Calculated properties

r2SCAN+rVV10 run on P42/mnm GeO2(100) on P42/mnm TiO2(100) finished: work of separation = 2.66 J/m², shortest distance across = 1.89 Å, interface dipole = 0.965 eV
DFT-LDA run on ordered CuIn₀.₅Ga₀.₅Te₂ (I-42m, No. 121), (001) plane strained biaxially by +1% finished: energy relative to the unstrained cell = 1.073 meV/atom, mean in-plane stress, positive in tension = 0.606 GPa
DFT (r2SCAN) run on K₃Tl₃SnO₈ (R-3m, No. 166) finished: mean on site force constant (K) = 50 N/m, mean on site force constant (Tl) = 202 N/m, mean on site force constant (Sn) = 360 N/m, mean on site force constant (O) = 135 N/m
r2SCAN shifted to the HSE06 gap run on CaAlNbO5 (C2/c) finished: refractive index at 589 nm (along b) = 1.97, refractive index at 589 nm (perpendicular to the bc plane) = 2.00, refractive index at 589 nm (along c) = 2.02
DFT (r2SCAN) run on (100) TbCu₄In surface (F-43m, No. 216), outermost layer 2 Cu, subsurface In finished: work function = 4.2 eV
DFT-LDA run on Co₂Pt₂NiAl, film with its surfaces parallel to the (010) planes, thickness ≈ 7 Å, indices referred to the ordered cell finished: density of states within about 0.2 eV of the Fermi level = 1.260 states/eV per atom, spin polarisation near the Fermi level = -57.74 %, largest spin moment on one atom = 1.606 μB
DFT (r2SCAN) run on alpha-gallium sesquioxide finished: mean static permittivity = 13.6, mean polar phonon = 80 meV, mean phonon = 49 meV; vs experimental value: Ga2O3 (alpha, corundum, R-3c): static permittivity 18.01 (film, along c, 300 K, infrared ellipsometry with LST relation)
r2SCAN+rVV10 run on La₂TeS₂ (Immm, No. 71) finished: energy above hull = 106 meV/atom, cohesive energy = 5.66 eV/atom, density = 4.37 g/cm³, formation energy with spin-orbit coupling = -2.237 eV/atom
hybrid DFT (HSE06) run on CsPuSeS (R3m) finished: calculated band gap = 1.7 eV
DFT (r2SCAN) run on Ca7In2O10 (P-1) finished: energy of formation = -2.8 eV/atom
DFT (r2SCAN) run on Sm₃Rh₄Ge₁₃ (Pm-3n, No. 223) finished: energy of formation = -0.5 eV/atom
DFT (r2SCAN) run on La₆CuNi₃ (Amm2, No. 38) (remark: doubtful: the cell and its end members may not have kept one structure) finished: energy of mixing from La3Cu2 and La3Ni2 in the I4/mmm structure = 3.419 meV/atom